orthorhombic MgV₂O₄ [Pbcm]
functional: HSE06
sizes of the largest moments within atomic spheres (V): 1.48 μB
experiment: MgV2O4 (tetragonally distorted spinel, I-4m2): ordered moment 0.47 μB (for V, neutron diffraction)

Mg2ZnTeO6 [R3], at 600 K
functional: r2SCAN
lattice thermal conductivity: 3.4 W/(m K)
isotopically pure lattice thermal conductivity: 3.4 W/(m K)
lattice thermal conductivity in 100 nm grains: 2.6 W/(m K)
lattice thermal diffusivity: 0.96 mm²/s
isochoric heat capacity: 3.56 MJ/(m³ K)
heat capacity weighted anharmonic linewidth percent of frequency: 3.5

β-GeSe₂
functional: r2SCAN+rVV10
electron effective mass: 0.90 m_e

orthorhombic Co₂PaO₄ [Imma]
functional: r2SCAN+U
nearest neighbours (Co–O): 2.09 Å
nearest neighbours (Pa–O): 2.18 Å

cubic KTaN₂ [Fd-3m]
functional: r2SCAN
volume: 21.7 Å³/atom

trigonal Pd₂SnSe₃ [P-3m1]
functional: r2SCAN
states at the Fermi level per eV per atom of its element (Pd 4d): 0.72
states at the Fermi level per eV per atom of its element (Sn 5s): 0.14
states at the Fermi level per eV per atom of its element (Sn 5p): 0.70
states at the Fermi level per eV per atom of its element (Se 4p): 0.59

triclinic YPSe₃S [P-1]
functional: r2SCAN+rVV10
quadrupole coupling size (S): 28.7 MHz
highest NQR line (S): 14.4 MHz

film of TaS₂(0001) (P6₃/mmc) on CdO(100) (Fm-3m)
functional: r2SCAN+rVV10
remark: this method failed a lab check: work of separation
work of separation: 0.600 J/m²

film of Ag(100) (Fm-3m) on Cs₂SnCl₆(100) (Fm-3m), lattice match 4
functional: r2SCAN+rVV10
remark: this method failed a lab check: work of separation
work of separation: 0.227 J/m²

monoclinic Ba₂Ir₂Ga [C2/c]
functional: r2SCAN
states at Fermi level with spin-orbit coupling: 0.47 per eV per atom

tetragonal WPtCu [P4/nmm]
functional: r2SCAN
mean Bader basin volume (W): 14.5 Å³
mean Bader basin volume (Pt): 16.9 Å³
mean Bader basin volume (Cu): 11.2 Å³

orthorhombic Hf₂Fe₂Co₅ [Fmmm]
functional: r2SCAN
formation energy: -0.20 eV/atom